| formula | space group | case | method | remark | result | experiment |
|---|---|---|---|---|---|---|
| H5NF2 | Imm2 | - | AFQMC | - | atomisation energy per atom 3.438 eV/atom | - |
| ZnTe2 | Pa-3 | temperature: 600, bands: hse06, carriers: electrons, doping: 19 | phonons at Γ and the response to a field (r2SCAN+rVV10) | - | εs (AMSET input) 29.3; effective PO phonon energy ħω_PO 17 meV | - |
| Ag2Zn4Al | R-3m | - | DFT (r2SCAN) | - | wavelength at the reflectance minimum 440 nm; reflectance at the dip minimum 81 % | - |
| dicobalt nitride | Pbcn | - | hybrid DFT (HSE06) | - | mean atomic volume 8.7 A^3/atom | Co2N (Pnnm): volume 9.52 Å³/atom (diffraction) |
| Hf5Cr | Cmmm | - | DFT (LDA) | doubtful: it includes the strain energy of another functional's geometry | formation energy 0.12 eV/atom | - |
| Zr3RuGa3Ge2 | P-62m | - | DFT (r2SCAN) | - | Zr 4d projected DOS at the Fermi level (states/eV per Zr atom) 1.24; Ru 4d projected DOS at the Fermi level (states/eV per Ru atom) 0.38; Ga 4s projected DOS at the Fermi level (states/eV per Ga atom) 0.038; Ga 4p projected DOS at the Fermi level (states/eV per Ga atom) 0.19; Ge 4s projected DOS at the Fermi level (states/eV per Ge atom) 0.025; Ge 4p projected DOS at the Fermi level (states/eV per Ge atom) 0.13 | - |
| Ba3SrZn4 | P4/mmm | - | DFT (r2SCAN) | - | mean atomic volume 32.6 A^3/atom | - |
| ScPdCu3Ni | R3m | - | DFT (r2SCAN) | - | cell parameter a 4.813 angstrom; c 11.87 angstrom; D_calc 8.381 g cm⁻³; mean nearest-neighbour distance 2.540 angstrom; distance from scandium to the closest atom in its first coordination shell 2.814 angstrom; longest Sc–X distance (X = first-shell neighbor) 2.984 angstrom | - |
| CrAlF6 | R-3 | - | hybrid DFT (HSE06) | - | largest atomic spin magnetic moment 2.580 μB | - |
| FePt(001) on top of InAs(100) | - | - | r2SCAN+rVV10 with HSE06 band edges | this method failed a lab check: a barrier's change between two metals on one substrate | n-type Schottky barrier -0.0777 eV; p-type Schottky barrier 0.368 eV | - |
| Ca2LiGa3Al4 | P-4m2 | - | r2SCAN+rVV10 | - | mean atomic volume 19.7 A^3/atom | - |
| interface between Al(001) and WO3(010) | - | - | r2SCAN+rVV10 | this method failed its lab check | interfacial work of separation 1.56 J m-2; metal–substrate work of adhesion Wa (not exceeding 2σ_metal) 1.56 J m-2; wetting angle θ 72 degrees | - |
| HfIrAu2 | P4/mmm | - | DFT (LDA) | - | N(E) within ~0.2 eV of EF 0.718 states/eV per atom; avg. Fermi velocity vF 3.292 10⁵ m/s | - |
| LaBi(100)/InGaO3(10-12) | - | - | r2SCAN+rVV10 | this method failed a lab check: work of separation | interfacial work of separation 1.32 J m-2 | - |
| Ag2BiBr2F3 | P-1 | - | hybrid DFT (HSE06) | - | calculated smallest direct band-gap energy Eg,dir 2.95 eV; calculated band gap including spin-orbit coupling 2.88 eV; D_calc 5.12 g cm⁻³; formation energy ΔEcp relative to the most competing phases 38 meV atom⁻¹ | - |
| BaMg2O3 | Immm | - | DD-r2SCANH with spin-orbit coupling | - | minimum direct energy gap less the fundamental gap with the dielectric-dependent hybrid DD-r²SCANH 0.28 eV | - |
| HgB2C8N8 | P-3m1 | - | rev-vdW-DF2 | - | D_calc 2.272 g cm⁻³; mean nearest-neighbour distance 1.269 angstrom; cell parameter a 7.842 angstrom; c 5.905 angstrom; mean distance d_avg of the 6 nearest atoms from the Hg site 2.379 angstrom | a = 7.817, c = 6.017 Å |
| Zr4Co | Ibam | (010) surface, 6.3 Å film | EAM (force field) | - | E_surf 1.40 J m-2 | - |
| C28H26FeN4O18 | P-1 | - | r2SCAN+rVV10 | - | volume magnetization μ0M 0.069 T; spin polarization of the density of states at the Fermi level -83 % | - |
| yttrium monosilicide | Cmcm | on the lattice of LuSi | hybrid DFT (HSE06) | - | softest optical mode frequency at q = 0 (negative if unstable) 169.4 cm^-1 | - |
| CaF2 | Fm-3m | Y on Ca's site next to Y on Ca's site | hybrid DFT (HSE06) | - | metastable charge-state transition level (2+/+) referenced to the VBM 8.22 eV; metastable charge-state transition level (2+/+) under the CBM 1.23 eV | - |
| chalcopyrite silver aluminum sulfide | - | - | DFT (r2SCAN) | - | electron effective mass mn* (density of states) 0.25 m_0; NC (300 K) 3.1e+18 per cm³; energy separation between the two lowest conduction bands 0.65 eV; hole eff. mass 2.2 m_0; effective hole mass for density of states calculations 6.3 m_0; effective density of states at the valence band edge at 300 K 4e+20 per cm³ | - |
| SnGe5 | Cmc21 | (110) surface, 12.3 Å film, hydrogen-capped | DFT (r2SCAN) | - | surface ionisation energy 4.50 eV | - |
| ordered Mg0.5Hg0.5Te | I-42d | - | r2SCAN+rVV10 | - | elastic stiffness constant C11 50.0 GPa; elastic stiffness constant C12 35.3 GPa; elastic stiffness constant C13 35.6 GPa; elastic stiffness constant C33 51.8 GPa; elastic stiffness constant C44 18.8 GPa; elastic stiffness constant C66 18.5 GPa | - |